First-principles data

Q: What does PBEsol+SOC give for LaCuSb2 [P4/nmm]?
A: The electron-phonon coupling strength is 0.37, the Σλ_ν/λ for the three lowest phonon branches (ν = 1–3) is 32 %, the superconducting transition temperature is 0.00 K, the superconducting critical temperature T_c (anisotropic calculation) is 0.17 K, the electronic heat capacity coefficient renormalised by electron-phonon coupling is 4.0 mJ/(K² mol of formula units) and the electronic density of states N(E_F) for both spin directions is 0.31 per eV per atom.
Experiment gives it a superconducting temperature of 1 K (by resistivity, magnetisation and heat capacity, on a single crystal) and a Sommerfeld coefficient of 4.64 mJ/(mol K²) (by relaxation calorimetry, on a single crystal).

Task: estimate the r2SCAN meta-GGA result for AgCd₂AlS₄ (silver cadmium aluminum sulfide) [I-42m].
Answer: mean atomic volume V_at (T = 300 K) 23.43 A^3/atom, crystal density (300 K) 4.32 g/cm3, static-lattice bulk modulus 64 GPa, bulk modulus (0 K) 63 GPa, bulk modulus (300 K) 63 GPa and Cp at 300 K 180.8 J/(mol K)

Task: estimate the r2SCAN meta-GGA result for Ba₂SbO₅ [Pnma].
Answer: energy above the hull (EAH) 104 meV/atom, E_coh 4.85 eV atom⁻¹, DOS at E_F 0.47 per eV per atom, γ_bare 8.80 mJ/(mol K²), ρ 6.26 g/cm3 and spin-orbit-corrected formation energy per atom -2.242 eV atom⁻¹

Task: estimate the PBEsol+DMFT result for Ti₃Fe₃AsP₂ [P-62m].
Answer: Sommerfeld coefficient γ 27.918 mJ/(mol K²)

Task: estimate the r2SCAN+U result for dicobalt trioxide (Co₂O₃) [Pbca].
Answer: constant-volume heat capacity at 50 K 2.5 J/(mol K), constant-volume heat capacity at 100 K 16.0 J/(mol K), constant-volume heat capacity at 200 K 53.0 J/(mol K), constant-volume heat capacity at 298 K 79.5 J/(mol K), constant-volume heat capacity at 600 K 110.0 J/(mol K) and constant-volume heat capacity at 1000 K 119.0 J/(mol K)

Q: What does r2SCAN meta-GGA give for the Hf-Fe-Ga compound Hf₃Fe₂Ga₆ [Pmmn]?
A: The energy above the hull (EAH) is 1 meV/atom, the E_coh is 4.57 eV atom⁻¹, the DOS at E_F is 0.35 per eV per atom, the γ_bare is 9.2 mJ/(mol K²), the ρ is 10.06 g/cm3 and the spin-orbit-corrected formation energy per atom is -0.436 eV atom⁻¹.

Q: What does a learned potential, quasi-harmonic to first order, at constant pressure, without any electrons' part, on a structure that the potential relaxed and DFT didn't give for MgAl2O4 spinel [Fd-3m]?
A: The heat capacity at constant pressure at 300 K by a learned potential is 114.8 J/(mol K).
In the lab, it shows a heat capacity of 113 J/(mol K) (spinel).

Task: estimate the r2SCAN meta-GGA result for the Hf-Ni-Zn-Al compound Hf₂Ni₄ZnAl [P-3m1].
Answer: energy above the hull (EAH) 5 meV/atom, E_coh 5.09 eV atom⁻¹, DOS at E_F 0.65 per eV per atom, γ_bare 12.32 mJ/(mol K²), ρ 10.06 g/cm3 and spin-orbit-corrected formation energy per atom -0.542 eV atom⁻¹

Task: estimate the r2SCAN+rVV10 result for melt-quenched amorphous In₁₉.₆Si₁₁.₈Zn₇.₈O₆₀.₈ (remark: a learned potential made the glass).
Answer: phonon contribution to the entropy at 300 K 2.39 k_B per atom and energy of zero-point motion 74.9 meV/atom

Task: estimate the r2SCAN meta-GGA result for full-Heusler Fe₂TaAl.
Answer: S_vib(50 K) 3.2 J/(mol K), S_vib(100 K) 18.8 J/(mol K), S_vib(200 K) 58.8 J/(mol K), S_vib(298 K) 91.2 J/(mol K), S_vib(600 K) 156.0 J/(mol K) and S_vib(1000 K) 206.0 J/(mol K)

Task: estimate the PET-OMAD-S (machine-learned potential) result for magnesite (magnesium carbonate) (MgCO3) [R-3c] (external pressure of 15 GPa).
Answer: lowest optical-branch frequency at the BZ center (negative for an imaginary mode) 223.9 1/cm, directionally averaged linear coefficient of thermal expansion (CTE) at 300 K 4.973 ppm/K, Grüneisen γ(300 K) 0.917, C_p(300 K) 71.30 J/(mol K) and entropy at 298.15 K 56.00 J/(mol K)
Measurements on MgCO3 (R-3c) at ambient pressure find a heat capacity of 75.5 J/(mol K) (298.15 K, evaluated table of thermochemical data) and a standard entropy of 65.7 J/(mol K) (298 K). Measurements on MgCO3 (calcite type, R-3c) at ambient pressure find a linear thermal expansion coefficient of 11 10⁻⁶/K (mean, one-third of volume expansion). Measurements on MgCO3 (magnesite, R-3c) at ambient pressure find a Grüneisen parameter of 1.4 (macroscopic thermodynamic value).

Q: What does r2SCAN meta-GGA give for the Nb-Ni compound Nb₅Ni [Cmmm]?
A: The energy above the hull (EAH) is 110 meV/atom, the E_coh is 6.11 eV atom⁻¹, the DOS at E_F is 0.80 per eV per atom, the γ_bare is 11.34 mJ/(mol K²) and the ρ is 8.59 g/cm3.